{"formula": "AgAuO2", "sg": "P21/c", "xc": "r2SCAN with spin–orbit coupling", "remark": "The undoped crystal's own electrons and holes change the coefficient by 10 μV/K or more up to 10¹⁹ per cm³ at 900 K, and the second set's often at heavier doping and lower temperature too. Those values, of which some even have their sign reversed, hang on the gap, and on giving electrons and holes the same relaxation time. r2SCAN usually makes a gap too narrow. HSE06 gives these bands a gap of 1.85 eV", "undoped electrical conductivity over relaxation time along the best-conducting direction at 600 K [×10¹⁸ per Ω m s]": 0.0042, "undoped electrical conductivity over relaxation time along the best-conducting direction at 900 K [×10¹⁸ per Ω m s]": 0.12, "relaxation-time-normalized conductivity at 600 K (undoped, second-highest principal value) [×10¹⁸ per Ω m s]": 0.0026, "relaxation-time-normalized conductivity at 900 K (undoped, second-highest principal value) [×10¹⁸ per Ω m s]": 0.078, "smallest eigenvalue of the σ/τ tensor at zero doping and 600 K [×10¹⁸ per Ω m s]": 0.0020, "smallest eigenvalue of the σ/τ tensor at zero doping and 900 K [×10¹⁸ per Ω m s]": 0.052}
{"formula": "Sr2PdZn", "sg": "R3m", "xc": "r2SCAN+rVV10", "ε_2^inter(0.5 eV)": 56, "ε_2^inter(0.75 eV)": 36, "ε_2^inter(1 eV)": 18, "ε_2^inter(1.25 eV)": 12, "ε_2^inter(1.5 eV)": 15, "ε_2^inter(2 eV)": 5.7}
{"formula": "zircon-type hafnium silicate", "case": "(001) plane strained biaxially by +2%", "xc": "GGA-PBEsol", "remark": "without LO-TO splitting", "top zone-centre optical mode [cm-1]": 982, "lab value": "unstrained HfSiO4 (I41/amd): highest zone-centre phonon = 1022 cm⁻¹ (powder, Raman spectroscopy)"}
{"formula": "MgCu5", "sg": "P-62m", "xc": "EAM (force field)", "C44 [GPa]": 28.10, "Hill-averaged Poisson ratio": 0.411, "longitudinal sound velocity v_l (polycrystalline) [km/s]": 4.404, "transverse acoustic velocity v_T in polycrystalline form [km/s]": 1.712, "Debye temperature (elastic) [K]": 239.0}
{"formula": "LaY5Cu4", "sg": "P4/m", "case": "(121) slab", "xc": "r²SCAN", "surface energy σ [J/m²]": 1.08}
{"formula": "Sr2RhGa7", "sg": "P-4m2", "xc": "r²SCAN", "strontium electric field gradient (V_zz) [×10²¹ V/m²]": -2.00, "η of the EFG at Sr": 0.05, "abs(C_Q) for Sr [MHz]": 14.8, "highest Sr NQR frequency [MHz]": 2.46, "rhodium electric field gradient (V_zz) [×10²¹ V/m²]": -2.93, "η of the EFG at Rh": 0.00}
{"formula": "CsK2Fe3(P2O7)2Cl", "sg": "P-1", "xc": "r2SCAN+U", "phosphorus 3p occupation number per atom": 1.1, "occupied P 3p band centre relative to the VBM [eV]": -6.89, "oxygen 2p occupation number per atom": 5.1, "occupied O 2p band centre relative to the VBM [eV]": -4.63, "chlorine 3p occupation number per atom": 5.7, "occupied Cl 3p band centre relative to the VBM [eV]": -2.35}
{"formula": "BaLaAgSe3", "sg": "Cmcm", "case": "electron transport", "xc": "HSE06 with spin–orbit coupling", "thermoelectric power at 600 K and a carrier density of 1e+18 cm⁻³ [μV/K]": -540, "thermoelectric power at 600 K and a carrier density of 1e+19 cm⁻³ [μV/K]": -343, "thermoelectric power at 600 K and a carrier density of 1e+20 cm⁻³ [μV/K]": -160, "thermoelectric power at 600 K and a carrier density of 1e+21 cm⁻³ [μV/K]": -48}
{"formula": "Tl3LaO6", "sg": "P21/m", "case": "gap: HSE06, wavelength: 589, thickness: 500", "xc": "r²SCAN", "computed E_P at the smallest direct gap [eV]": 1.23}
{"formula": "YbPt4Hg", "sg": "F-43m", "xc": "r²SCAN", "ε_2^inter(0.5 eV)": 57, "ε_2^inter(0.75 eV)": 51, "ε_2^inter(1 eV)": 43, "ε_2^inter(1.25 eV)": 26, "ε_2^inter(1.5 eV)": 20, "ε_2^inter(2 eV)": 22}
{"formula": "Ir2S3", "sg": "Pbcn", "case": "S 2p3/2 core level", "xc": "HSE", "E_B referred to the valence-band maximum (VBM) [eV]": 161.91}
{"formula": "NaCe(CO3)2", "sg": "Pmc21", "xc": "HSE", "maximum magnitude of the atomic-sphere moment μ(Ce) [μ_B]": 0.96}
{"formula": "MoSi5Ge6", "sg": "P3m1", "xc": "HSE", "formation energy per atom [eV/atom]": 0.29}
{"formula": "YAgSe2", "sg": "C2", "xc": "GGA-PBEsol", "atomic volume [Å3/atom]": 23.8}
{"formula": "Sc4SeTe5", "sg": "R-3m", "xc": "r2SCAN+rVV10", "ρ [g/cc]": 5.188, "avg. NN distance r_NN [Å]": 2.850, "lattice parameter a [Å]": 4.060, "cell parameter along the c axis [Å]": 60.33, "average nearest-neighbor distance at the 6-coordinate Sc site [Å]": 2.891}
{"formula": "Cu2Fe3Sn(PO4)6", "sg": "P1", "xc": "r2SCAN+U", "copper 3d occupation number per atom": 9.2, "occupied Cu 3d band centre relative to the VBM [eV]": -3.55, "iron 3d occupation number per atom": 5.6, "occupied Fe 3d band centre relative to the VBM [eV]": -5.60, "tin 5s occupation number per atom": 0.6, "occupied Sn 5s band centre relative to the VBM [eV]": -8.45}